First-principles data

Within r2SCAN meta-GGA, RhPt6Ge [I-42m, No. 121] is found to have a theoretical energy band gap of 0.0 eV.

SrCaPt2Ga [Imm2, No. 44] (-1% biaxial strain parallel to (010)) was studied in HSE06 hybrid DFT, where its theoretical energy band gap equals 0.0 eV.

Within DFT (PBEsol), TaW2MoAs4 [Amm2] is found to have a theoretical energy band gap of 0.0 eV.

The (001) surface of CsVSe2 [C2/c] (8.0 Å film) was studied in DFT (PBEsol), where its theoretical energy band gap equals 0.2 eV.

CdVO3 [Cmcm, No. 63] was studied in evGW0@r²SCAN, where its theoretical energy band gap equals 1.9 eV.

Eu4Sb2O [I4/mmm, No. 139] was studied in r²SCAN+rVV10, where its theoretical energy band gap equals 0.0 eV.

A (100)-oriented film of HfRhSi (t ≈ 13 Å, outermost Hf atoms replaced with Nb) was studied in HISS, where its theoretical energy band gap equals 0.0 eV.

Within HSE06 hybrid DFT, HfTi2MoN4 [P-3m1, No. 164] is found to have a theoretical energy band gap of 0.0 eV.

Within DD-r²SCANH, Sr2Hf3S8 [C2/m, No. 12] (under an applied pressure of 2 GPa) is found to have a theoretical energy band gap of 3.0 eV.

Nb2Te2S [P2_1/m, No. 11] was studied in r2SCAN meta-GGA, where its theoretical energy band gap equals 0.0 eV.

Experiment gives CoTe2 (Pnnm) a band gap of 0 eV (a metal, no gap). Within r²SCAN+rVV10, CoTe2 [P6_3mc, No. 186] is found to have a theoretical energy band gap of 0.0 eV.

Experiment gives MnCr2O4 (Fd-3m) a band gap of 2.5 eV (single crystal, 10 K, optical conductivity onset from reflectivity). MnCr2O4 [Pnma, No. 62] was studied in HSE06 hybrid DFT, where its theoretical energy band gap equals 4.4 eV.

Within HSE06 hybrid DFT, VO(PO4) [P4/nmm] is found to have a theoretical energy band gap of 3.0 eV.

Within HSE06 hybrid DFT, Ca3Y9Al18CrSiO48 [P1, No. 1] is found to have a theoretical energy band gap of 1.9 eV.

Within DD-RSH-CAM+SOC, Mg5ZnGe3O12 [P1, No. 1] is found to have a theoretical energy band gap of 7.6 eV.

Within HSE06 hybrid DFT, Cs3AcSb2O6 [P-3m1, No. 164] is found to have a theoretical energy band gap of 4.0 eV.

In the lab, unstrained SnO (P4/nmm) shows a band gap of 0.7 eV (indirect, optical absorption). Within HSE06 hybrid DFT, SnO [I4/m, No. 87] (-2.4% biaxial strain parallel to (100)) is found to have a theoretical energy band gap of 1.3 eV.

Within HSE06 hybrid DFT, a chemically disordered alloy of B0.077Ga0.923N [F-43m, No. 216] is found to have a theoretical energy band gap of 3.2 eV.

Within DFT (PBEsol), Ag3BiS4 [I-42m, No. 121] (at the lattice parameters of Ag3BiSe4) is found to have a theoretical energy band gap of 0.0 eV.

Pd13In9 [C2/m] was studied in r2SCAN meta-GGA, where its theoretical energy band gap equals 0.0 eV.

Within r2SCAN meta-GGA, La2NiPdCu [P21/m] is found to have a theoretical energy band gap of 0.0 eV.

Within r²SCAN+rVV10, RbLiSr2Br6 [R3] is found to have a theoretical energy band gap of 5.1 eV.

Rb2USCl5 [I4mm, No. 107] was studied in HSE06 hybrid DFT, where its theoretical energy band gap equals 3.0 eV.

Within HSE06 hybrid DFT, Ta2PtS7 [C2/m] is found to have a theoretical energy band gap of 0.2 eV.

TaTiN2 [P-62m] was studied in PBEsol+DMFT, where its theoretical energy band gap equals 0.0 eV.

Within HSE06+D3, MgPo [F-43m, No. 216] is found to have a theoretical energy band gap of 2.0 eV.

RbSrSi2NH6F22 [P1, No. 1] was studied in HSE06 hybrid DFT, where its theoretical energy band gap equals 6.8 eV.

As measured, unstrained YSi2 (phase not stated) has a band gap of 0 eV (metallic, no gap). Within HSE06 hybrid DFT, AlB2-type YSi2 (uniaxial strain ∥ [0001]: +0.8%) is found to have a theoretical energy band gap of 0.0 eV.

Gd3ReO8 [P21/c] was studied in HSE06 hybrid DFT, where its theoretical energy band gap equals 3.0 eV.

Within HSE06 hybrid DFT, LaPuPd2As2O2 [P4mm, No. 99] is found to have a theoretical energy band gap of 0.0 eV.

Al2In2AsSb3 [C2, No. 5] was studied in HSE12, where its theoretical energy band gap equals 1.3 eV.

Within GW (G₀W₀@PBE), MgPb2HgSe4 [I-42m, No. 121] is found to have a theoretical energy band gap of 1.3 eV.